Simulation summary

| Crystal | Symmetry | Case | expt. | Method | Remark | Result |
|---|---|---|---|---|---|---|
| ScHf3N5 | Cm | no spin | - | DFT-r2SCAN | - | density 9.32 g cm⁻³; cohesive energy of the solid 7.13 eV/atom |
| Mg2KSbP(201) surface | P4/nmm, No. 129 | - | - | r²SCAN+rVV10 | perhaps lowered by a distortion | E_surf 0.47 J m-2 |
| SnGa2Ag | C2/c, No. 15 | - | - | DFT-r2SCAN | - | EFG Vzz (Sn) 8.48 ×10²¹ V/m²; asymmetry parameter η of the Sn EFG tensor 0.18 |
| Ni5MgSc6 | Cmmm, No. 65 | - | - | DFT-r2SCAN | - | reflectivity at 450 nm 42 %; reflectivity at 550 nm 35 %; reflectivity at 633 nm 36 %; reflectivity at 650 nm 37 % |
| Y2ZnO4 | C2/m | Zn vacancy | - | r²SCAN with HSE06 band edges | - | (+2/+1) level relative to the valence band maximum 0.85 eV; (+2/+1) level's depth below the conduction band minimum 3.78 eV; (-1/-2) level relative to the valence band maximum 1.67 eV; (-1/-2) level's depth below the conduction band minimum 2.96 eV |
| ordered Cd0.375Zn0.625S0.5Se0.5 | P3m1, No. 156 | under 6 GPa | - | DFT-HSE06 | - | calculated direct band gap 1.917 eV; hole effective mass (harmonic mean over directions) 0.443 m_e |
| InBi3Se6 | R3m, No. 160 | - | - | r²SCAN+rVV10 | - | atomic volume 28.2 Å³/atom |
| chalcopyrite AgGaS2 | I-42d | - | volume 21.15 Å³/atom (diffraction) | AM05 | - | atomic volume 21.1 Å³/atom |
| PdTiHf4 | P4/mmm, No. 123 | - | - | DFT-r2SCAN | - | minimum Hf–Pd interatomic distance 2.87 angstrom; minimum Hf–Ti interatomic distance 3.03 angstrom |
| Mg3Ag3Al2 | Immm | - | - | DFT-r2SCAN | - | formation energy from the elements -0.10 eV/atom |
| Sn3TiS6Se2 | R-3m, No. 166 | - | - | DFT-r2SCAN | - | electron effective mass m* 0.54 m_e |
| C12H8AgN5O3 | C2 | at 1.5 GPa | C12H8AgN5O3 (C2) at ambient pressure: volume 11.46 Å³/atom (293 K, diffraction) | HSE06+D3 | - | atomic volume 10.2 Å³/atom |
| calcium zinc oxysulfide (CaZnOS) | Cmc2_1, No. 36 | - | - | DFT-r2SCAN | - | O rms displacement from equilibrium along a, ⟨u_a²⟩^(1/2), at 298 K 0.092 angstrom; square root of the b-axis mean-square displacement of O at 298 K 0.086 angstrom; rms displacement of O along c at 298 K 0.089 angstrom; S rms displacement from equilibrium along a, ⟨u_a²⟩^(1/2), at 298 K 0.084 angstrom; square root of the b-axis mean-square displacement of S at 298 K 0.093 angstrom; rms displacement of S along c at 298 K 0.087 angstrom |
| CoCrTi2 | P4/mmm, No. 123 | - | - | DFT-r2SCAN | - | average Bader charge of Ti 1.13 e; average Bader charge of Cr -0.77 e; average Bader charge of Co -1.49 e |
| double perovskite RuGdSr2O6 | - | at T = 300 K | - | DFT-r2SCAN | - | ω at 50% κph accumulation (100 nm grains) 64 cm-1; ω at 90% κph accumulation (100 nm grains) 189 cm-1 |
| RuZr4Hf | C2/m, No. 12 | Ru-99 Mossbauer data | - | DFT-r2SCAN | - | Ru IS vs. Ru metal 0.02 mm/s; e²qQ for Ru 0.48 mm/s; EFG Vzz (Ru) 6.14 ×10²¹ V/m²; asymmetry parameter η of the Ru EFG tensor 0.08 |
| CoPdGe | Pnma | - | - | DFT-r2SCAN | - | largest local moment 0.92 μ_B; μ_0M_s 0.24 T; spin polarization ratio at the Fermi energy (absolute value) 52 %; ferromagnetic stabilization energy relative to the lowest competing magnetic order 13 meV per magnetic atom |
| Y2Pd4GaGe3 | P-4m2 | - | - | DFT-r2SCAN | metallic, and in good metals electrons carry most of the heat | ratio of bulk modulus to shear modulus 3.56; longitudinal wave speed cL 4.63 km s⁻¹; vt 2.09 km s⁻¹; average sound speed v_avg 2.36 km s⁻¹; Debye temperature θD 267 K; minimum lattice thermal conductivity 0.71 W/(m·K) |
| TbCd3 | P63/mmc | - | - | DFT-r2SCAN | - | ⟨v_F²⟩^(1/2) 0.59 ×10⁶ m/s; logarithmic moment ωln of the Eliashberg function 8.0 meV; root-mean-square phonon energy ħω_2 weighted by electron–phonon coupling 10 meV; λ⟨(ħω)²⟩ 42 meV²; phonon energy ħω where cumulative λ(ω) reaches λ/2 9.3 meV; highest phonon energy ħω_max 18 meV |
| Hf6CoN4 | Cmcm, No. 63 | - | - | r²SCAN with spin–orbit coupling | - | orbital moment per Co atom (M ∥ c) 0.049 μ_B; m_orb(Co) for M ∥ a 0.039 μ_B |
| ZnCo2Sc | Cmcm, No. 63 | - | - | DFT-r2SCAN | doubtful: it relaxed to a cell whose proportions differ from the given one's by over 8% | bulk modulus 108 GPa |
| Cs3As5O9 | P31m, No. 157 | p-type carriers | - | HSE06 with spin–orbit coupling | - | maximum power factor divided by relaxation time at 300 K 11 ×10¹⁰ W/(m K² s); maximum power factor divided by relaxation time at 600 K 12 ×10¹⁰ W/(m K² s); maximum power factor divided by relaxation time at 900 K 9.6 ×10¹⁰ W/(m K² s) |
| trivanadium tetrasulfide (V3S4) | P6_3/m, No. 176 | - | - | DFT-HSE06 | - | me* (lightest direction) 1.9 m_e; largest principal electron effective mass 3.5 m_e; electron effective mass mn* (density of states) 3.3 m_e; NC (300 K) 1.5e+20 cm^-3; hole eff. mass 3.6 m_e; mh* in the lightest direction 3.3 m_e |
| CuMg30AlO32 | P4/mmm | - | - | DFT-r2SCAN | - | shear modulus 127 GPa; elastic modulus (E) 305 GPa |